Simulation summary

At the r²SCAN+rVV10 level, ordered HgTe0.8Se0.2 in R3m, No. 160 shows a mean Bader charge (Hg) of 0.22 e, a mean Bader charge (Te) of -0.16 e and a mean Bader charge (Se) of -0.44 e.
According to r²SCAN+rVV10, disilver sulfide (Ag2S) in P2_12_12, No. 18 has a formation energy of -0.08 eV/atom. Experimentally, Ag2S (rhombic, P21/c) has a formation enthalpy of -32 kJ/mol (298 K).
At the DFT (r2SCAN) level, NbIrAuZn in P4mm, No. 99 shows an electrons per atom (filled shells, Zn 3d) of 10 and a band centre from the Fermi level (filled shells, Zn 3d) of -7.49 eV.
At the DFT (r2SCAN) level, Zr5Ge4(110) surface in P4_12_12, No. 92 (top layer a half layer of Zr, then 2 Ge) shows a work function of 3.45 eV.
According to r²SCAN+rVV10, silicon(IV) sulfide (SiS2) in P2_1/c, No. 14 has a highest mode slope of 1.9 cm-1/GPa, a highest mode Gruneisen parameter of 0.05, a least Gruneisen parameter of modes from 50 cm-1 of 0.01 and a bulk modulus of 17 GPa.
At the DFT (r2SCAN) level, CaPtIn3 in I4mm, No. 107 shows an electrons per atom (filled shells, Pt 5d) of 9.2, a band centre from the Fermi level (filled shells, Pt 5d) of -3.11 eV, an electrons per atom (filled shells, In 5s) of 1.2, a band centre from the Fermi level (filled shells, In 5s) of -5.62 eV, an electrons per atom (filled shells, In 5p) of 2.2 and a band centre from the Fermi level (filled shells, In 5p) of -3.05 eV.
At the DFT (r2SCAN) level, Pd3Pt2Sb in Cmmm, No. 65 shows a width of hyperbolic range of 0.00 eV and a mean interband ε2 from 800 to 2500 nm of 47.
According to DFT (r2SCAN), BaMn3As3 in P6_3/m, No. 176 has a plasma frequency of 0.80 eV, a rms Fermi velocity of 2.01 ×10⁵ m/s, a resistivity times mean free path of 188 ×10⁻¹⁶ Ω m², a lowest plasma frequency of 0.52 eV, a highest plasma frequency of 1.18 eV and a resistivity times mean free path along best axis of 86.9 ×10⁻¹⁶ Ω m².
At the r²SCAN+rVV10 level, La5CoSb2 in Pbam, No. 55 shows a states at the Fermi level of 0.73 per eV per atom.
According to r²SCAN+rVV10, copper indium selenide (CuInSe2) in P3m1, No. 156 has an interband ε2 (3 eV) of 5.4 and an interband ε2 (5 eV) of 12.
According to r²SCAN+U+rVV10, RbMoBr6 in C2/c, No. 15 has a mean phonon frequency (Rb) of 75 cm-1, a mean phonon frequency (Mo) of 169 cm-1 and a mean phonon frequency (Br) of 104 cm-1.
At the DFT (r2SCAN) level, Sc3IrIn3Sn2 in P-62m shows a states at Fermi level with spin-orbit coupling of 0.31 per eV per atom.
At the DFT (r2SCAN) level, Ti6CrCo5 in Cmmm, No. 65 shows a theoretical band gap of 0.00 eV.
According to hybrid DFT (HSE06), Y2ScN3 in Immm, No. 71 has a theoretical widest gap near the Fermi level of 1.024 eV and a theoretical gap between filled and empty levels of 1.024 eV.
According to DFT-LDA, gallium monoarsenide (GaAs) in P4_2/mnm, No. 136 (+2.4% biaxial strain in the (001) plane) has an energy relative to the unstrained cell of 10.84 meV/atom and a mean in-plane stress, positive in tension of 3.010 GPa.
At the r²SCAN+U level, ScInCrF6 in C2 shows an electron density of states mass of 6.8 m_e, an effective density of conduction states at 300 K of 4.5e+20 per cm³, a distance to the next conduction band of its spin of 0.45 eV, a distance to the conduction bottom of the other spin of 0.49 eV, a hole mass of 35 m_e and a hole density of states mass of 15 m_e.
According to r²SCAN with HSE06 band edges, a Li-on-K antisite (LiK) in K2LiGaF6 in Fm-3m, No. 225 has an emission width at 300 K (electron capture at charge +1) of 1.12 eV.
According to r²SCAN+rVV10, Tl3SeI in P6_3/mmc, No. 194 has an electron effective mass of 0.23 m_e.
At the DFT (r2SCAN) level, Bi2TeO6 in P4_2/mnm, No. 136 shows a magnetic moment of 0.00 μB/atom.
At the DFT (r2SCAN) level, MnCoIr2 in I-4m2, No. 119 shows a permittivity at 633 nm (ε1) of -2.6 and a permittivity at 633 nm (ε2) of 34.
At the r²SCAN+rVV10 level, C12H13CdCl2N5 in P-1, No. 2 shows a distance to the next valence band of 0.00 eV.
According to r²SCAN+rVV10, Sr2OTe in P4/nmm, No. 129 has a gap slope with pressure of -49.9 meV/GPa, a theoretical gap slope with log volume of 2.45 eV, a theoretical least direct gap slope with log volume of 2.45 eV and a hydrostatic bulk modulus of 49.1 GPa.
At the DFT (r2SCAN) level, Sc3Mg2Zr2 in Cmmm, No. 65 (remark: metallic, and in good metals electrons carry most of the heat) shows a bulk over shear modulus of 1.88, a longitudinal sound speed of 5.22 km/s, a transverse sound speed of 2.92 km/s, a mean sound speed of 3.25 km/s, a Debye temperature of 336 K and a minimum lattice thermal conductivity of 0.74 W/(m K).
According to DFT (r2SCAN), BaIr6In12 in R-3m, No. 166 has a states at Fermi level with spin-orbit coupling of 0.35 per eV per atom.
According to DFT (r2SCAN), SrCoNi2 in R-3m, No. 166 has a formation energy of 0.01 eV/atom.
According to DFT (r2SCAN), Zr5Si3B in P63/mcm has a mean interband ε2 from 800 to 2500 nm of 23.
At the DFT (r2SCAN) level, the 119Sn Mössbauer effect in Sr2Ag4ZnSn3 in P-4m2, No. 115 shows a mean isomer shift against CaSnO3 or SnO2 of 1.95 mm/s.
According to r²SCAN+rVV10, molybdenum(IV) telluride (MoTe2) in C2/m, No. 12 has a formation energy of -0.29 eV/atom. When MoTe2 (P21/m) is measured, the formation enthalpy is -0.2902 eV/atom (powder, 298.15 K, quoted from O'Hare and Hope).
According to DFT (r2SCAN), amorphous SiO2/largely crystalline HfO2 with a mixed oxide layer of 75% Dy and 25% Ca (remark: a learned potential made the glass) has a threshold shift of -0.595 V, an added thickness of 2.424 Å and an energy per cation from its crystalline oxide of -0.190 eV.
At the r²SCAN+rVV10 level, NiSb2Se4 in C2/m, No. 12 shows a bulk over shear modulus of 2.18, a longitudinal sound speed of 2.83 km/s, a transverse sound speed of 1.51 km/s, a mean sound speed of 1.69 km/s, a Debye temperature of 172 K and a minimum lattice thermal conductivity of 0.38 W/(m K).
At the DFT (r2SCAN) level, Mg8PdPt2 in C2/m, No. 12 shows a bulk modulus of 65 GPa.
According to r²SCAN+rVV10, the (11-1) surface plane of strontium triarsenide (SrAs3) in C2/m, No. 12 (top layer a half layer of As, then As and As and, on the other side, top layer a half layer of As, then Sr) has a mean surface energy of 0.81 J/m² and a mean tensile surface stress averaged over directions of 0.8 N/m.